Calculated properties

r2SCAN meta-GGA run on barium yttrium oxide (Pnma) (remark: without LO-TO splitting) finished: highest-frequency Γ mode without LO–TO splitting = 574 cm^-1
r2SCAN meta-GGA run on AuCu3-type YSn3 (Pm-3m) finished: lowest zone-center optical phonon frequency (negative if imaginary) = 62.64 cm^-1, EPC constant λ = 1.280, electronic MFP λ_e (T = 300 K) = 3.677 nm
r2SCAN meta-GGA run on TaMo (Pm-3m), on the lattice of WMo finished: DOS within ~0.2 eV of E_F = 0.534 states/eV per atom, mean magnitude of the group velocity on the Fermi surface = 8.650 10⁵ m/s
DFT (PBEsol) run on fcc Ir (Fm-3m), at 10 GPa finished: electrical resistivity at 300 K = 3.8 μΩ cm; vs experimental value: Ir (Fm-3m) at ambient pressure: resistivity = 5.3 μΩ cm (298 K, near room temperature)
optB86b-vdW run on ZrSnSe₄ (Imm2) finished: total magnetic moment per atom = 0.00 μ_B/atom
rSCAN run on KF (Fm-3m), at 10 GPa (remark: without LO-TO splitting) finished: highest-frequency Γ mode without LO–TO splitting = 292 cm^-1; vs experimental value: KF (Fm-3m) at ambient pressure: highest zone-centre phonon = 185.8 cm⁻¹
DFT-LDA run on AgAl3 (R-3m) finished: DOS within ~0.2 eV of E_F = 0.333 states/eV per atom, mean magnitude of the group velocity on the Fermi surface = 11.12 10⁵ m/s
r2SCAN+rVV10 run on Sc₄AgC₂I (R3̄m) finished: total magnetic moment per atom = 0.10 μ_B/atom
a test of r2SCAN's magnetic order (no splitting calculated) run on CoRuO4 (I41md) finished: average altermagnetic spin splitting (HSE06) = 0.000 eV
r2SCAN+rVV10 run on Sr₂GaHf₂N₅ (P3m1) finished: electron density-of-states effective mass = 1.30 mₑ, smallest principal value of the conduction-band effective mass tensor = 0.39 mₑ, heaviest principal electron mass = 1.11 mₑ, energy separation to the next conduction band at the CBM = 0.91 eV, hole DOS mass = 1.50 mₑ, effective hole mass m_h* along the direction of smallest mass = 0.56 mₑ
r2SCAN meta-GGA run on Fe₅Zn₂P (I4/mcm) finished: D_calc = 7.40 g/cm^3, formation energy with respect to competing phases = 178 meV per atom, cohesive energy = 3.67 eV/atom, density of states at the Fermi level = 0.31 per eV per atom
SevenNet-l3i5+D3(BJ) (machine-learned potential) run on ZrSn₃S₈ (C2/m), two-dimensional crystal, 2-layer finished: cleavage energy = 0.35 J/m²
r2SCAN+rVV10 run on K₂MgTe₂ (Ibam) finished: mean atomic volume = 37.0 Å^3/atom
r2SCAN meta-GGA run on BiScO₄ (P2/c) finished: mean atomic volume = 12.6 Å^3/atom
DFT (PBE) run on cubic barium difluoride (Fm3̄m) finished: mean atomic volume = 20.4 Å^3/atom; vs experimental value: volume = 19.86 Å³/atom (diffraction)
r2SCAN meta-GGA run on lithium tetrahydridoberyllate (Fd3̄m) finished: mean atomic volume = 7.4 Å^3/atom; vs experimental value: Li2BeH4 (P21/c): volume = 8.76 Å³/atom (293 K, diffraction)
r2SCAN meta-GGA run on KSbTeO₆ (P312) finished: mean atomic volume = 15.9 Å^3/atom
r2SCAN meta-GGA run on LuCu (Pm3̄m) finished: D_calc = 10.42 g/cm^3, formation energy with respect to competing phases = -49 meV per atom, cohesive energy = 4.39 eV/atom, density of states at the Fermi level = 0.47 per eV per atom
r2SCAN+D4 run on C2H5SCl (P21) finished: D_calc = 1.52 g/cm^3, formation energy with respect to competing phases = 93 meV per atom
optB88-vdW run on WC-type ZrS (P-6m2) finished: lowest zone-center optical phonon frequency (negative if imaginary) = 299.4 cm^-1
r2SCAN meta-GGA run on sodium sulfhydrate (P2₁/m) finished: pressure coefficient of the mean refractive index = 18.67 10⁻³ per GPa, maximum stress-optic coefficient = 46.38 per TPa, largest longitudinal-mode acousto-optic figure of merit = 11.2 10⁻¹⁵ s³/kg
r2SCAN meta-GGA run on MoBe (Pm3̄m) finished: D_calc = 7.29 g/cm^3, formation energy with respect to competing phases = 481 meV per atom, density of states at the Fermi level = 0.82 per eV per atom
rev-vdW-DF2 run on tungsten(IV) sulfide, two-dimensional crystal, 180°-twisted bilayer, S-on-W stacking finished: bilayer E_bind per unit area = 0.365 J/m²
r2SCAN+rVV10 run on NaMn₂AsTe (P3m1) finished: site magnetic moment (max.) = 4.18 μB, volume magnetization μ_0M = 0.00 T, energy by which FM order is favored over the best competing order = -269.2 meV per magnetic atom
SevenNet-0 (machine-learned potential) run on AgCuAl₂ (P3m1) finished: lowest zone-center optical phonon frequency (negative if imaginary) = 71.70 cm^-1
DFT-LDA run on C54 titanium disilicide, -0.75% uniaxial strain parallel to [010] finished: mean atomic volume = 13.4 Å^3/atom; vs experimental value: unstrained TiSi2 (Fddd): volume = 14.14 Å³/atom (diffraction)
r2SCAN meta-GGA run on C15b-type YbCu₄In finished: electrical resistivity at 300 K = 12.1 μΩ cm
DFT (PBE) run on yttrium dicarbide (P6/mmm), lattice parameters set to YB₂ values finished: DOS within ~0.2 eV of E_F = 0.451 states/eV per atom
rev-vdW-DF2 run on lead monoselenide (Cmcm), two-dimensional crystal, 4-layer finished: cleavage energy = 0.46 J/m²
anisotropic Eliashberg theory in PBEsol run on Cu₃ZrSe₄ (P4̄3m) finished: superconducting transition temperature from anisotropic Eliashberg theory = 0.1 K
r2SCAN, of the electrons alone run on RbLiHfTe₃ (Pnma) finished: optical index n = 2.634, refractive index anisotropy (Δn) = 0.904
r2SCAN meta-GGA run on SrMgTiO₄ (Aem2) finished: D_calc = 4.40 g/cm^3, formation energy with respect to competing phases = 69 meV per atom, cohesive energy = 6.04 eV/atom